ZrTi2Ni2Pd2As4 (Pm) / r2SCAN / convex hull distance ΔE_hull: 50 meV atom⁻¹ / atomization energy per atom: 4.77 eV per atom / DOS at E_F: 0.13 per eV per atom / γ_bare: 3.5 mJ/(mol K²) / volumetric mass density: 7.62 g/cm^3
NaCeNiSe3 (P21/m) / r2SCAN+rVV10 / convex hull distance ΔE_hull: 109 meV atom⁻¹ / atomization energy per atom: 4.39 eV per atom / DOS at E_F: 0.97 per eV per atom / γ_bare: 13.68 mJ/(mol K²) / volumetric mass density: 4.98 g/cm^3
AgAu4Zn4 (I4/m) / r2SCAN / convex hull distance ΔE_hull: 75 meV atom⁻¹ / atomization energy per atom: 2.63 eV per atom / DOS at E_F: 0.26 per eV per atom / γ_bare: 5.49 mJ/(mol K²) / volumetric mass density: 13.22 g/cm^3 / formation energy per atom including spin-orbit coupling: -0.142 eV per atom
La₆Rh₂C (P2₁/c, #14) / r2SCAN / convex hull distance ΔE_hull: 39 meV atom⁻¹ / atomization energy per atom: 5.13 eV per atom / DOS at E_F: 1.04 per eV per atom / γ_bare: 21.96 mJ/(mol K²) / volumetric mass density: 6.86 g/cm^3
Sc₈RhPt₂ (C2/m, #12) / r2SCAN / convex hull distance ΔE_hull: 3 meV atom⁻¹ / atomization energy per atom: 5.23 eV per atom / DOS at E_F: 0.82 per eV per atom / γ_bare: 21.2 mJ/(mol K²) / volumetric mass density: 6.27 g/cm^3 / formation energy per atom including spin-orbit coupling: -0.775 eV per atom
ZrRh₄Zn₂In (P4/mmm, #123) / r2SCAN / convex hull distance ΔE_hull: 0.0 meV atom⁻¹ / atomization energy per atom: 4.80 eV per atom / DOS at E_F: 0.20 per eV per atom / γ_bare: 3.84 mJ/(mol K²) / volumetric mass density: 10.3 g/cm^3
La6CuZn5 (Immm) / r2SCAN / convex hull distance ΔE_hull: 12 meV atom⁻¹ / atomization energy per atom: 3.19 eV per atom / DOS at E_F: 0.92 per eV per atom / γ_bare: 26.2 mJ/(mol K²) / volumetric mass density: 6.49 g/cm^3
PtSnS₃ (Pnma, #62) / r2SCAN+rVV10 / convex hull distance ΔE_hull: 101 meV atom⁻¹ / atomization energy per atom: 4.20 eV per atom / DOS at E_F: 0.07 per eV per atom / γ_bare: 0.75 mJ/(mol K²) / volumetric mass density: 6.58 g/cm^3 / formation energy per atom including spin-orbit coupling: -0.439 eV per atom
Y2Pt4InSi3 (P-4m2) / r2SCAN / convex hull distance ΔE_hull: 66 meV atom⁻¹ / atomization energy per atom: 5.80 eV per atom / DOS at E_F: 0.49 per eV per atom / γ_bare: 11.4 mJ/(mol K²) / volumetric mass density: 10.57 g/cm^3 / formation energy per atom including spin-orbit coupling: -1.049 eV per atom
La₂Pd₂Pt (Immm, #71) / r2SCAN / convex hull distance ΔE_hull: 76 meV atom⁻¹ / atomization energy per atom: 5.30 eV per atom / DOS at E_F: 0.52 per eV per atom / γ_bare: 6.15 mJ/(mol K²) / volumetric mass density: 9.91 g/cm^3 / formation energy per atom including spin-orbit coupling: -0.930 eV per atom
SrRhInSn (R3m, #160) / r2SCAN / convex hull distance ΔE_hull: 101 meV atom⁻¹ / atomization energy per atom: 3.78 eV per atom / DOS at E_F: 0.52 per eV per atom / γ_bare: 4.88 mJ/(mol K²) / volumetric mass density: 6.68 g/cm^3 / formation energy per atom including spin-orbit coupling: -0.557 eV per atom
AgAu6In (Amm2) / r2SCAN / convex hull distance ΔE_hull: 16 meV atom⁻¹ / atomization energy per atom: 3.31 eV per atom / DOS at E_F: 0.28 per eV per atom / γ_bare: 5.28 mJ/(mol K²) / volumetric mass density: 16.26 g/cm^3 / formation energy per atom including spin-orbit coupling: -0.083 eV per atom
Ba₃Au₄Zn₇ (C2/m, #12) / r2SCAN / convex hull distance ΔE_hull: 63 meV atom⁻¹ / atomization energy per atom: 2.58 eV per atom / DOS at E_F: 0.40 per eV per atom / γ_bare: 13.2 mJ/(mol K²) / volumetric mass density: 8.53 g/cm^3 / formation energy per atom including spin-orbit coupling: -0.438 eV per atom
Cu3Au2Zn3 (Pmmm) / r2SCAN / convex hull distance ΔE_hull: 15 meV atom⁻¹ / atomization energy per atom: 3.01 eV per atom / DOS at E_F: 0.28 per eV per atom / γ_bare: 5.20 mJ/(mol K²) / volumetric mass density: 11.72 g/cm^3 / formation energy per atom including spin-orbit coupling: -0.149 eV per atom
CaY₆Se₈ (Fm3̄m, #225) / r2SCAN+rVV10 / convex hull distance ΔE_hull: 14 meV atom⁻¹ / atomization energy per atom: 5.48 eV per atom / DOS at E_F: 0.24 per eV per atom / γ_bare: 8.5 mJ/(mol K²) / volumetric mass density: 5.32 g/cm^3
Ni₂IrSn₄ (R3̄m, #166) / r2SCAN / convex hull distance ΔE_hull: 56 meV atom⁻¹ / atomization energy per atom: 4.40 eV per atom / DOS at E_F: 0.37 per eV per atom / γ_bare: 6.09 mJ/(mol K²) / volumetric mass density: 9.82 g/cm^3 / formation energy per atom including spin-orbit coupling: -0.184 eV per atom
BaPtCuAl (R3m) / r2SCAN / convex hull distance ΔE_hull: 26 meV atom⁻¹ / atomization energy per atom: 4.46 eV per atom / DOS at E_F: 0.59 per eV per atom / γ_bare: 5.56 mJ/(mol K²) / volumetric mass density: 7.48 g/cm^3 / formation energy per atom including spin-orbit coupling: -0.652 eV per atom
Ta₄Nb₃Rh (P4/mmm, #123) / r2SCAN / convex hull distance ΔE_hull: 56 meV atom⁻¹ / atomization energy per atom: 7.22 eV per atom / DOS at E_F: 1.00 per eV per atom / γ_bare: 18.88 mJ/(mol K²) / volumetric mass density: 13.16 g/cm^3 / formation energy per atom including spin-orbit coupling: -0.152 eV per atom
LaAgAs₂ (Fmm2, #42) / r2SCAN / convex hull distance ΔE_hull: 14 meV atom⁻¹ / atomization energy per atom: 4.08 eV per atom / DOS at E_F: 0.18 per eV per atom / γ_bare: 1.64 mJ/(mol K²) / volumetric mass density: 7.22 g/cm^3 [lab value: LaAgAs2 (Pbcm): Sommerfeld coefficient 1.2 mJ/(mol K²) (from 2 to about 6 K, from the heat capacity, on a single crystal)]
YCd₃ (Cmcm, #63) / r2SCAN / convex hull distance ΔE_hull: 0.0 meV atom⁻¹ / atomization energy per atom: 2.16 eV per atom / DOS at E_F: 0.46 per eV per atom / γ_bare: 4.28 mJ/(mol K²) / volumetric mass density: 7.59 g/cm^3
Ca₂Pd₃Ga₉ (C2/c, #15) / r2SCAN / convex hull distance ΔE_hull: 0.0 meV atom⁻¹ / atomization energy per atom: 3.58 eV per atom / DOS at E_F: 0.15 per eV per atom / γ_bare: 5.0 mJ/(mol K²) / volumetric mass density: 7.10 g/cm^3
Pd5In2Sb (I4/mmm) / r2SCAN / convex hull distance ΔE_hull: 83 meV atom⁻¹ / atomization energy per atom: 3.94 eV per atom / DOS at E_F: 0.42 per eV per atom / γ_bare: 7.92 mJ/(mol K²) / volumetric mass density: 10.79 g/cm^3 / formation energy per atom including spin-orbit coupling: -0.449 eV per atom
LaAgSn2 (Cmcm) / r2SCAN / convex hull distance ΔE_hull: 90 meV atom⁻¹ / atomization energy per atom: 3.82 eV per atom / DOS at E_F: 0.40 per eV per atom / γ_bare: 3.76 mJ/(mol K²) / volumetric mass density: 7.47 g/cm^3 / formation energy per atom including spin-orbit coupling: -0.496 eV per atom
V₂Ru₃Ir (P2/m, #10) / r2SCAN / convex hull distance ΔE_hull: 85 meV atom⁻¹ / atomization energy per atom: 6.15 eV per atom / DOS at E_F: 0.77 per eV per atom / γ_bare: 10.92 mJ/(mol K²) / volumetric mass density: 12.22 g/cm^3 / formation energy per atom including spin-orbit coupling: -0.256 eV per atom